Calculations on HfMn<sub>2</sub>Ta (#225) with r²SCAN yield a density of states within about 0.4 eV of the Fermi energy of 0.731 states/eV per atom, a spin polarization P close to the Fermi level of -44.89 % and a largest local magnetic moment (spin contribution) of 0.480 μ_B.
With r²SCAN, we obtain for Ba<sub>3</sub>HfO<sub>9</sub>Sc<sub>2</sub> (#164) ((0001)-plane biaxial strain: -0.5%) a density of states within about 0.4 eV of the Fermi energy of 0.792 states/eV per atom, an energy difference ΔE with respect to the unstrained lattice of 0.699 meV/atom and an average in-plane stress (tensile positive) of -1.212 GPa.
Calculations on O<sub>2</sub>PdRh delafossite with HSE06 yield a calculated band gap of 0.00 eV. Experimentally, it has a band gap of 0 eV (metallic, no gap).
With r2SCAN+U, we obtain for BaGaUO5 (C2/c) a CBM effective mass of 4.00 mₑ.
With AM05, we obtain for AgBa<sub>4</sub>Li<sub>3</sub>Pd<sub>4</sub>Zn<sub>4</sub> (#160) a density of states within about 0.4 eV of the Fermi energy of 0.497 states/eV per atom and a mixing enthalpy with respect to R3m BaPdAgZn and R3m BaPdLiZn of -3.668 meV/atom.
With r²SCAN, we obtain for F<sub>6</sub>IrY (#148) an energy separation between the two highest valence bands of 0.00 eV.
Calculations on OsSb<sub>3</sub>Ta (#116) with r²SCAN yield a V/N of 21.2 Å^3/atom.
With r²SCAN, we obtain for Au<sub>3</sub>Ni<sub>4</sub>O<sub>12</sub>Y (#204) a magnetic Curie temperature of 466 K, a mean-field ordering temperature of 659 K, a paramagnetic Curie temperature θ<sub>p</sub> of 659 K and a spin-wave bandwidth of 735 meV.